With revTPSS, we obtain for antifluorite potassium telluride (at p = 4.5 GPa) a V/N of 37.6 Å^3/atom. Experiment gives K2Te (Fm-3m) at ambient pressure a volume of 45.15 Å³/atom (diffraction).

Calculations on the Ta-Mo compound TaMo (space group #129) with EAM (force field) yield a V/N of 16.7 Å^3/atom.

Calculations on Ti3WAl2C2 (titanium tungsten aluminum carbide) (space group #156) with PET-MAD-S 1.6 (machine-learned potential) yield a V/N of 13.6 Å^3/atom.

With r²SCAN+rVV10, we obtain for GaSO4F (space group #1) a V/N of 12.1 Å^3/atom.